- Ag₆SF₂ [P3̄1m]: DFT-r2SCAN net magnetic moment 0.0 μB per atom
- Mn₂(SO₄)(OH)₂ [C2/c]: r2SCAN+U net magnetic moment 0.0 μB per atom
- RbCuCrTeSeS [P2₁/m]: DFT-r2SCAN net magnetic moment 0.4 μB per atom
- Ag2NiF5 [Pbam]: r2SCAN+U net magnetic moment 0.4 μB per atom
- Sn₂OS₃ [P6₃mc]: r2SCAN+rVV10 net magnetic moment 0.0 μB per atom
- Ge2Se3 [R-3m]: DFT-r2SCAN net magnetic moment 0.0 μB per atom
- Sc2ZrN2 [P-3m1]: r2SCAN+D4 net magnetic moment 0.0 μB per atom
- CuGaOS [P2₁/c]: DFT-HSE06 net magnetic moment 0.0 μB per atom
- GeIr3Te2 [P-3m1]: r2SCAN+D4 net magnetic moment 0.0 μB per atom
- tantalum rhenium carbide Ta₄Re₃C₄ [I4/mmm]: DFT-PBEsol net magnetic moment 0.0 μB per atom
- intermetallic LaYSn [I4/mmm]: DFT-r2SCAN net magnetic moment 0.4 μB per atom
- Ti₂CrNiRh₂Al₂ [P4̄m2]: DFT-r2SCAN net magnetic moment 0.1 μB per atom
- CaAl2O4 [P21/c]: DFT-r2SCAN net magnetic moment 0.0 μB per atom
- TaCo2 [Fd-3m], on the lattice of PuCo2: optPBE-vdW net magnetic moment 0.2 μB per atom
- Fe2MnSi [Fm-3m]: PBE0 net magnetic moment 0.1 μB per atom [expt.: saturation moment per atom = 0.575 μB (saturation magnetization)]
- calcium silver oxide CaAg₄O₃ [P6₃/mmc]: DFT-r2SCAN (remark: the magnetic order is undecided) net magnetic moment 0.0 μB per atom